Calculated properties

Within r²SCAN+rVV10, CsBrCl [I4/mmm] is found to have a VB1–VB2 splitting of 0.04 eV. Within r²SCAN with HSE06 band edges, N on O's site in Ba3MgNb2O9 [P-3m1] (site 3e at 0.5 0 0, in the growth that favours it most) is found to have an E_form at the VBM (q = 0) of 2.06 eV and an E_form at the VBM (q = -1) of 3.83 eV. Si(110) covered by GeSe(001), lattice match 2 was studied in r²SCAN+rVV10, where its work of separation equals 1.36 J/m2, its shortest nearest-neighbor distance across the interface equals 2.34 Å and its dipole potential step across the interface equals -0.684 eV. When C2FeN2S2 (C2/m) is measured, the ordered moment is 4.95 μB (for Fe, 10 K, neutron powder diffraction). C2FeN2S2 [C2/m] was studied in r²SCAN+rVV10 (remark: not the ground state), where its maximum atom-resolved spin moment equals 3.392 μB. CuGaSSe [I2_12_12_1] was studied in Boltzmann equation in the hybrid HSE06, where its coherence (tunnelling) conductivity normalised to total κL at 300 K (HSE06 + BTE) equals 2.00 %, its max-to-min anisotropy ratio of the phonon thermal conductivity at 300 K from HSE06 BTE calculations equals 1.07, its lowest principal lattice thermal conductivity (LTC) at 300 K from an HSE06 phonon BTE calculation equals 6.30 W/m-K, its average fractional linewidth Γ/ω at T = 300 K from the HSE06 phonon BTE equals 2.90 % and its HSE06 lattice thermal conductivity κ_lat at 300 K, averaged over x, y and z equals 6.54 W/m-K. Within r²SCAN+rVV10, orthorhombic SiSe2 [Ibam] is found to have a mean Bader effective charge QB of Si of 2.25 e and a mean Bader effective charge QB of Se of -1.12 e. The (101) face of danburite (B2CaO8Si2) (top layer 2 O, then Ca) was studied in r2SCAN, where its specific surface energy equals 1.0 J/m2. O4Sr2U [Pbam] was studied in r²SCAN+U, where its maximum local spin magnetic moment μ_spin within a sphere equals 1.62 μB and its energy of the lowest competing magnetic order relative to the lowest altermagnetic order equals -0.9 meV per magnetic atom. Holes in KMnO4 [Pnma] was studied in HSE06 + SOC (remark: The holes are so heavy that they may hop rather than move in bands, which the calculation assumes), where its 600 K Seebeck coefficient when doped to 1e+18 carriers per cubic centimeter equals 812 μV/K, its 600 K Seebeck coefficient when doped to 1e+19 carriers per cubic centimeter equals 614 μV/K, its 600 K Seebeck coefficient when doped to 1e+20 carriers per cubic centimeter equals 415 μV/K and its 600 K Seebeck coefficient when doped to 1e+21 carriers per cubic centimeter equals 220 μV/K. Within r²SCAN+rVV10, C12H8ClNO2S2 [P-1] is found to have a convex hull distance ΔE_hull of 387 meV per atom, an atomization energy per atom of 4.99 eV/atom and a density of 1.69 g/cm3. Al2BaSi2 [Cmcm] was studied in HSE06, where its calculated bandgap energy equals 0.0 eV. HIrLaP [P4/nmm] was studied in r2SCAN, where its Ir–P nearest-neighbor distance equals 2.39 Å and its La–H nearest-neighbor distance equals 2.49 Å.